DFT results

1. I2Se [Fd-3m, No. 227]: r2SCAN+rVV10 NN Se–I separation 2.75 Å
2. AsBrCl5MgRb [P1, No. 1]: GGA-PBEsol K0 17 GPa
3. AgSbF6 [P42/mcm]: HSE06 calculated VBM–CBM gap 3.70 eV
4. amorphous Ge19Se81: r2SCAN+rVV10 (remark: a learned potential made the glass) ρ 4.17 g/cm3
5. barium iridium zinc oxide (Ba2IrZnO6) [Fm-3m, No. 225]: r²SCAN (remark: not the ground state) average volume per atom 13.3 A^3/atom
6. β-Si3N4 [P63/m], C on Si's site next to O on N's site: PBE0 (remark: the host may rearrange around O_N(-1)) pairing energy for (C_Si–O_N)^-1 formed from C_Si^0 + O_N^-1 (energy released on pairing) 2.57 eV, pairing energy for (C_Si–O_N)^-2 formed from C_Si^-1 + O_N^-1 (energy released on pairing) 2.25 eV
7. calcium yttrium nickel silicide (CaYNi4Si4) [Cmmm, No. 65], point defect Au_Ni, 1 in every 12 substituted: HLE17 density of electronic states g(E) within roughly 0.4 eV on either side of the Fermi level 0.557 states/eV per atom
8. As3PtSe4Y8 [R-3m, No. 166]: r²SCAN elastic shear modulus 41.8 GPa, Young's modulus E 106 GPa, Poisson's ratio (μ) 0.26, mass density 6.14 g/cm3, B 74.8 GPa
9. hafnium titanium molybdenum nitride (Hf2TiMoN2) [Amm2, No. 38]: r²SCAN average volume per atom 13.7 A^3/atom
10. B2 AlCo [Pm-3m, No. 221], point defect Cd_Al, 1 in every 16 substituted: GGA-PBEsol density of electronic states g(E) within roughly 0.4 eV on either side of the Fermi level 0.471 states/eV per atom
11. calcium vanadium oxide (CaV2O4) [P2_1/c, No. 14], point defect Va_Ca^0, Ca-rich growth conditions: r2SCAN+U ΔM_net 2 μB
12. C6H9GdO9 [P21]: r2SCAN+rVV10 Vzz at the Gd nucleus -4.44 ×10²¹ V/m², EFG asymmetry (Gd) 0.58, Gd quadrupolar coupling constant CQ (absolute value) 136 MHz, highest pure quadrupole resonance frequency of gadolinium 71.8 MHz
13. intermetallic Sc3Cu2Al [P4/mmm, No. 123], constrained to the Ti3Cu2Al lattice: r²SCAN calculated VBM–CBM gap 0.00 eV
14. ordered CdSnSb1.5As0.5 [C2, No. 5], evaluated at temperature T = 600 K: r2SCAN+rVV10 frequency at which the normalised accumulated lattice thermal conductivity reaches 50% 23 1/cm, frequency at which the normalised accumulated lattice thermal conductivity reaches 90% 76 1/cm
15. SiO2–SrO glass (65 mol% SiO2, 35 mol% SrO): r2SCAN+rVV10 (remark: a learned potential made the glass; this method failed its lab check; its conductivities tend to be low) kAF (T = 100 K) 0.364 W/(m K), kAF (T = 150 K) 0.469 W/(m K), kAF (T = 200 K) 0.540 W/(m K), kAF (T = 250 K) 0.591 W/(m K), kAF (T = 400 K) 0.685 W/(m K), kAF (T = 500 K) 0.720 W/(m K)
16. zirconium tungsten cobalt silicide (ZrWCoSi2) [I-4m2, No. 119], biaxial ε∥ = -3%, (110) plane: SevenNet-l3i5 (machine-learned potential) lowest q = 0 optical phonon frequency ν_opt (minus sign if imaginary) 89.92 1/cm
17. ordered Sr0.25Ca0.75MnO3 [Pmc2_1, No. 26]: r²SCAN ΔHf -2.61 eV atom⁻¹
18. ordered In0.75Al0.25P0.75As0.25 [Cm, No. 8]: GGA-PBEsol (remark: doubtful) static relative permittivity 13.7
19. SiS2 (100) (Ibam) with a Sc3InN (111) (Pm-3m) overlayer: r2SCAN+rVV10 shortest distance across the interface 1.68 Å, interfacial dipole energy 0.13 eV
20. 6H-Ba3O9Sb2Zn: HSE06 optical dielectric constant 3.74
21. intermetallic MgCu5In7 [Imm2, No. 44]: r²SCAN spectral extent of optical hyperbolicity 0.00 eV, interband ε2 averaged over 800–2500 nm 89
22. LiS4SbTl2 [I-4, No. 82]: r2SCAN+rVV10 6s-projected electron count per Tl site in the occupied bands 1.9, thallium 6s band centre (filled states only, valence band top at zero) -4.06 eV, 6p-projected electron count per Tl site in the occupied bands 0.9, 5s-projected electron count per Sb site in the occupied bands 1.3, antimony 5s band centre (filled states only, valence band top at zero) -10.72 eV, 5p-projected electron count per Sb site in the occupied bands 2.5
23. Lu2O3–ZrO2–Ta2O5 glass (33.1 mol% Lu2O3, 62.1 mol% ZrO2, 4.8 mol% Ta2O5): r2SCAN+rVV10 (remark: a learned potential made the glass; this method failed its lab check; its conductivities tend to be low) Allen–Feldman thermal conductivity κAF at 300 K 0.780 W/(m K), thermal diffusivity D at T = 300 K 0.324 mm²/s
24. Li2O6TeZr [R3, No. 146]: HSE06 calculated VBM–CBM gap 4.86 eV [lab value: band gap = 4.08 eV]
25. magnesium iridium boride (Mg2Ir2B) [Immm, No. 71]: r²SCAN NN Ir–B separation 2.07 Å, NN Mg–Ir separation 2.76 Å
26. BaAgZn [P63/mmc]: r²SCAN elastic stiffness C11 52.4 GPa, elastic stiffness C12 40.4 GPa, elastic stiffness C13 25.0 GPa, elastic stiffness C33 37.1 GPa, elastic stiffness C44 10.7 GPa
27. Bi2Se3 (0001) (R-3m) with a Zr2Ni (211) (I4/mcm) overlayer: r2SCAN+rVV10 (remark: this method failed a lab check: work of separation) work of separation per unit area 3.06 J/m^2
28. Pd9Zn2In [P4/mmm]: r²SCAN elastic shear modulus 32.3 GPa, Young's modulus E 91.1 GPa, Poisson's ratio (μ) 0.41, mass density 11.1 g/cm3, B 167 GPa, universal anisotropy 3.9
29. calcium zinc fluoride (CaZn2F6) [P-31m, No. 162], electrons as charge carriers: r2SCAN + spin-orbit coupling peak thermoelectric power factor per relaxation time at 300 K 3.1 ×10¹⁰ W/(m K² s), peak thermoelectric power factor per relaxation time at 600 K 8.6 ×10¹⁰ W/(m K² s), peak thermoelectric power factor per relaxation time at 900 K 16 ×10¹⁰ W/(m K² s)
30. intermetallic Rh2Pd3Bi4 [I4/mmm, No. 139]: r2SCAN+rVV10 mass density 12.19 g/cm3, energy relative to the most stable decomposition products 122 meV per atom, atomisation energy per atom 4.04 eV atom⁻¹, DOS at the Fermi level 0.49 per eV per atom
31. H2Mg5O6 [P-3m1, No. 164]: r2SCAN+rVV10 shifted to the HSE06 gap n∞ 1.64, optical dielectric constant 2.70, optical constant n at 589 nm 1.66, double refraction at long wavelengths 0.017, birefringence at a wavelength of 589 nm 0.016, νd 68
32. Mg6SbAs3 [Ia-3]: r2SCANh calculated direct band gap 1.87 eV, calculated SOC-corrected band gap 1.74 eV, mass density 3.28 g/cm3, energy relative to the most stable decomposition products 18 meV per atom